Simulation summary

[DFT-PBEsol] CGaTi2 MAX phase in P6_3/mmc, hexagonal: phonon-limited resistivity at 300 K = 13 μΩ cm
[DFT-PBEsol] C15 TaV2 in Fd-3m, +2% biaxial strain in the (001) plane: phonon-limited resistivity at 300 K = 83 μΩ cm
[DFT-PBEsol] AlCo2Ta in P4/mmm, tetragonal: phonon-limited resistivity at 300 K = 17 μΩ cm
[DFT-PBEsol] tungsten, under biaxial strain of -1% in the (111) plane: phonon-limited resistivity at 300 K = 5 μΩ cm; vs experimental value: unstrained W (Im-3m): resistivity 5.5 μΩ cm (293 K)
[DFT (r2SCAN)] hafnium nitride in Fm-3m, cubic, constrained to the HfC lattice: phonon-limited resistivity at 300 K = 26 μΩ cm; vs experimental value: unstrained HfN (rock-salt, Fm-3m): resistivity 33 μΩ cm (bulk, approximate)
[DFT-PBEsol] B2 TiRu in Pm-3m, +2% biaxial strain in the (110) plane: phonon-limited resistivity at 300 K = 6 μΩ cm
[DFT-PBEsol] TiMoN2 in P-6m2: phonon-limited resistivity at 300 K = 57 μΩ cm
[DFT (r2SCAN)] AlB2-type hafnium diboride: phonon-limited resistivity at 300 K = 5 μΩ cm; vs experimental value: resistivity 10 μΩ cm
[DFT-PBEsol] zirconium silicon selenide in P4/nmm, tetragonal: phonon-limited resistivity at 300 K = 20 μΩ cm
[DFT (r2SCAN)] gold, under biaxial strain of +1.5% in the (110) plane: phonon-limited resistivity at 300 K = 3 μΩ cm; vs experimental value: unstrained Au (fcc, Fm-3m): resistivity 2.4 μΩ cm (293 K)
[DFT-PBEsol] B2TaTi in P4/mmm, tetragonal, constrained to the TiTaC2 lattice: phonon-limited resistivity at 300 K = 4 μΩ cm
[DFT-PBEsol] B2 AuLu in Pm-3m, cubic, under biaxial strain of -1.5% in the (001) plane: phonon-limited resistivity at 300 K = 18 μΩ cm
[DFT (r2SCAN)] AlC2Nb in P-6m2, hexagonal (remark: doubtful): phonon-limited resistivity at 300 K = 70 μΩ cm
[DFT (r2SCAN)] HfNbSi in P3m1, trigonal: phonon-limited resistivity at 300 K = 28 μΩ cm
[DFT-PBEsol] ZrWN in P3m1 (remark: doubtful): phonon-limited resistivity at 300 K = 19 μΩ cm
[DFT-PBEsol] Al6WZr in P4/mmm, tetragonal: phonon-limited resistivity at 300 K = 53 μΩ cm
[DFT (r2SCAN)] Ag2AuIn in P-3m1, trigonal: phonon-limited resistivity at 300 K = 8 μΩ cm
[DFT (r2SCAN)] HfMoN2 in P-6m2 (remark: doubtful): phonon-limited resistivity at 300 K = 131 μΩ cm
[DFT (r2SCAN)] HfSiS in P4/nmm: phonon-limited resistivity at 300 K = 17 μΩ cm; vs experimental value: resistivity 33 μΩ cm (PbFCl-type tetragonal, single crystal, in the basal plane, 300 K, electrical transport)
[DFT (r2SCAN)] CeMg2Si2-type As2BaPd2: phonon-limited resistivity at 300 K = 28 μΩ cm
[DFT (r2SCAN)] L12 scandium trialuminide: phonon-limited resistivity at 300 K = 6 μΩ cm
[DFT-PBEsol] C15 Zn2Zr in Fd-3m, cubic, -1% [001] uniaxial strain: phonon-limited resistivity at 300 K = 69 μΩ cm
[DFT (r2SCAN)] InLiMgPd in F-43m, cubic: phonon-limited resistivity at 300 K = 6 μΩ cm
[DFT (r2SCAN)] sodium in Im-3m, cubic, 8 GPa: phonon-limited resistivity at 300 K = 2 μΩ cm; vs experimental value: Na (Im-3m) at ambient pressure: resistivity 4.35 μΩ cm (conductivity)
[DFT (r2SCAN)] Ni2PSiY in I4mm, tetragonal: phonon-limited resistivity at 300 K = 14 μΩ cm
[DFT (r2SCAN)] NTaV in P3m1, trigonal, constrained to the TaVC lattice: phonon-limited resistivity at 300 K = 21 μΩ cm
[DFT-PBEsol] AlC2Zr in R-3m, rhombohedral: phonon-limited resistivity at 300 K = 19 μΩ cm
[DFT-PBEsol] L12 Ir3Zr: phonon-limited resistivity at 300 K = 10 μΩ cm
[DFT-PBEsol] Ta2VN3 in P-6: phonon-limited resistivity at 300 K = 18 μΩ cm
[DFT (r2SCAN)] RhRu3 in P-6m2, hexagonal: phonon-limited resistivity at 300 K = 9 μΩ cm
[DFT-PBEsol] AsTeTh in I4/mmm, tetragonal: phonon-limited resistivity at 300 K = 67 μΩ cm
[DFT-PBEsol] Ni3Si in Pm-3m (remark: doubtful): phonon-limited resistivity at 300 K = 36 μΩ cm; vs experimental value: resistivity 90 μΩ cm (295 K, upper end of the range 80–90 quoted in a review's table)